{"formula": "LuOI", "sg": "P4/nmm", "xc": "r2SCAN+rVV10", "E_exfol [meV/Å^2]": 16.9, "layer exfoliation energy (ΔE_exf) [meV/atom]": 42, "ionisation energy I of the free-standing layer [eV]": 6.41}
{"formula": "Ca2YIn2", "sg": "P4/mbm", "xc": "r2SCAN", "formation energy per atom [eV atom⁻¹]": -0.44}
{"formula": "Cu2B2S3Se", "sg": "C2, no. 5", "xc": "PET-OMat-S (machine-learned potential)", "lowest zone-centre optic mode frequency (negative when imaginary) [cm^-1]": 77.16}
{"formula": "SrRhSi2", "sg": "P2_1/m, no. 11", "xc": "r2SCAN", "average Bader volume per Sr atom [Å^3]": 17.7, "average Bader volume per Rh atom [Å^3]": 21.5, "average Bader volume per Si atom [Å^3]": 19.0}
{"formula": "YPt8", "sg": "I4/mmm, no. 139", "xc": "r2SCAN", "ρλ product along the least favorable axis [×10⁻¹⁶ Ω m²]": 7.97}
{"formula": "ScPa3N6", "sg": "Cmc21", "xc": "r2SCAN", "hull distance [meV/atom]": 45, "cohesive energy (E_coh) [eV atom⁻¹]": 7.12, "crystal density [g/cc]": 9.59, "formation energy with SOC [eV atom⁻¹]": -1.952}
{"formula": "tetragonal Cu2S(100)/zinc-blende AlSb(110) heterostructure", "xc": "r2SCAN+rVV10 with HSE06 band edges", "VBM of Cu2S relative to AlSb [eV]": -0.30, "CBM of Cu2S relative to AlSb [eV]": -0.54}
{"formula": "non-crystalline ZrO2-TiO2-Nb2O5 (41.3 mol% TiO2 and 5.8 mol% Nb2O5, balance ZrO2)", "xc": "r2SCAN+rVV10", "remark": "a learned potential made the glass", "volumetric mass density [g/cc]": 4.80}
{"formula": "Zr4C3O", "sg": "Cmmm, no. 65", "xc": "r2SCAN", "Drude plasma frequency in the a direction [eV]": 4.4, "ħω_p,b [eV]": 5.2, "c-axis plasma frequency [eV]": 5.0}
{"formula": "YScS3", "sg": "Pnma, no. 62", "xc": "HSE06", "calculated smallest direct gap [eV]": 2.95, "calculated band gap with SOC [eV]": 2.75}
{"formula": "Hf4ZrZn", "sg": "P4/mmm, no. 123", "xc": "r2SCAN", "remark": "metallic, and in good metals electrons carry most of the heat", "B/G": 2.16, "speed of sound (longitudinal) [km/s]": 3.84, "transverse acoustic velocity [km/s]": 2.05, "Debye velocity [km/s]": 2.29, "ΘD [K]": 247, "κL,min [W/m-K]": 0.58}
{"formula": "C7H7IO", "sg": "Pca2_1, no. 29", "xc": "r2SCAN+rVV10", "electron effective mass me* along the a direction [mₑ]": 2.5, "b-axis electron effective mass [mₑ]": 2.9}
{"formula": "RbS2AtO8", "sg": "C2/m, no. 12", "xc": "r2SCAN", "me* [mₑ]": 2.80}
{"formula": "trigonal Ho2O2Se(0001) covered by fcc Au(111)", "xc": "r2SCAN+rVV10", "smallest cross-interface atomic separation [angstrom]": 2.46, "interfacial dipole [eV]": 1.01}
{"formula": "Ba4RuIr2O10", "sg": "Cmc2_1, no. 36", "xc": "r2SCAN", "mean Bader effective charge QB of Ba [e]": 1.61, "mean Bader effective charge QB of Ru [e]": 1.87, "mean Bader effective charge QB of Ir [e]": 1.57, "mean Bader effective charge QB of O [e]": -1.14}
{"formula": "Ca2YAl9", "sg": "R-3m, no. 166", "xc": "r2SCAN", "3d-projected local density of states at the Fermi level per eV per calcium atom": 0.34, "4d-projected local density of states at the Fermi level per eV per yttrium atom": 0.91, "3p-projected local density of states at the Fermi level per eV per aluminum atom": 0.29}
{"formula": "K3CoTa4Si2O17", "sg": "C2/m, no. 12", "xc": "r2SCAN", "crystal density [g/cc]": 6.80, "energy relative to competing phases [meV/atom]": 79, "cohesive energy (E_coh) [eV atom⁻¹]": 6.35}
{"formula": "Na2USnCl8", "sg": "P2/m, no. 10", "xc": "r2SCAN+U", "m*h (∥ [101]) [mₑ]": 0.39, "hole eff. mass (b direction) [mₑ]": 1.2}
{"formula": "NiPt", "sg": "Pmmn, no. 59", "xc": "r2SCAN", "small-sphere absorption in water over the 400–700 nm range [μm²/μm³]": 13, "small-sphere absorption in water over the 700–1350 nm range [μm²/μm³]": 3.0}
{"formula": "L10 CoPt", "sg": "P4/mmm", "xc": "PBEsol", "DOS near EF (about ±0.2 eV) [states/eV per atom]": 1.102, "average Fermi velocity [10⁵ m/s]": 3.875, "spin polarization P close to the Fermi level [%]": -61.67, "maximum local spin moment [μ_B]": 1.828, "experimental value": "ordered moment = 1.7 μB (for Co, on a powder)"}
{"formula": "Hf6MnGa2", "sg": "P-62m, no. 189", "xc": "r2SCAN", "5d-projected local density of states at the Fermi level per eV per hafnium atom": 0.83, "3d-projected local density of states at the Fermi level per eV per manganese atom": 0.69, "4s-projected local density of states at the Fermi level per eV per gallium atom": 0.019, "4p-projected local density of states at the Fermi level per eV per gallium atom": 0.26}
{"formula": "Mg2Zn2SeTe3", "sg": "P-4m2", "case": "+1.5% shear strain between [100] and [001]", "xc": "HSE06", "calculated bandgap [eV]": 2.51}
{"formula": "Cu2TiTe3", "sg": "P2_1/m, no. 11", "case": "ultrathin sheet, 2 layers", "xc": "r2SCAN+D3(BJ)", "cleaving energy [J/m^2]": 0.42}
{"formula": "SnSi4C", "sg": "Imm2, no. 44", "case": "-3.6% biaxial strain in the (001) plane", "xc": "LDA", "remark": "doubtful", "strain-induced change in total energy [meV/atom]": 26.28}
{"formula": "Sr3Pt2Bi3", "sg": "Cmcm, no. 63", "xc": "r2SCAN+rVV10", "shortest Pt–Bi bond length [angstrom]": 2.76, "shortest Sr–Pt bond length [angstrom]": 3.28, "shortest Sr–Bi bond length [angstrom]": 3.34}
{"formula": "Zr5TiRu4", "sg": "P4/mmm", "xc": "r2SCAN", "density of states at the Fermi level [per eV per atom]": 0.43}
{"formula": "Ti2N2BrCl", "sg": "Pmm2, no. 25", "xc": "r2SCAN+rVV10", "Cl quadrupolar coupling constant CQ (absolute value) [MHz]": 11.5, "highest pure quadrupole resonance frequency of chlorine [MHz]": 5.97}
{"formula": "TiNb4C4", "sg": "I4/m, no. 87", "xc": "HSE12s", "DOS near EF (about ±0.2 eV) [states/eV per atom]": 0.343}
{"formula": "ThGeTe", "sg": "I4/mmm, no. 139", "xc": "r2SCAN+SOC", "remark": "The undoped crystal's own electrons and holes change the coefficient by 10 μV/K or more up to 10²⁰ per cm³ at 300 K, up to 10²¹ at 600 K and up to 10²¹ at 900 K, and the second set's often at heavier doping and lower temperature too. Those values, of which some even have their sign reversed, hang on the overlap, and on giving electrons and holes the same relaxation time. r2SCAN can close a real gap. HSE06 gives these bands no gap", "Seebeck tensor component Saa at 600 K without doping [μV K⁻¹]": -26, "Seebeck tensor component Saa at 900 K without doping [μV K⁻¹]": -19, "intrinsic Seebeck coefficient along the c axis at room temperature [μV K⁻¹]": 20, "intrinsic Seebeck coefficient along the c axis at 600 K [μV K⁻¹]": 35, "intrinsic Seebeck coefficient along the c axis at 900 K [μV K⁻¹]": 49}
{"formula": "CaMoO4", "sg": "I4_1/amd, no. 141", "case": "neutral Ca vacancy (V_Ca), 48-atom cell, from the pure elements", "xc": "r2SCAN", "defect formation energy [eV]": 12.57}
{"formula": "Ni5CuSb2", "sg": "I4/mmm, no. 139", "xc": "r2SCAN", "3d-projected local density of states at the Fermi level per eV per nickel atom": 0.91, "3d-projected local density of states at the Fermi level per eV per copper atom": 0.14, "5s-projected local density of states at the Fermi level per eV per antimony atom": 0.046, "5p-projected local density of states at the Fermi level per eV per antimony atom": 0.47}
{"formula": "Zr3NbN", "sg": "Pm-3m", "xc": "MS0", "DOS near EF (about ±0.2 eV) [states/eV per atom]": 0.583}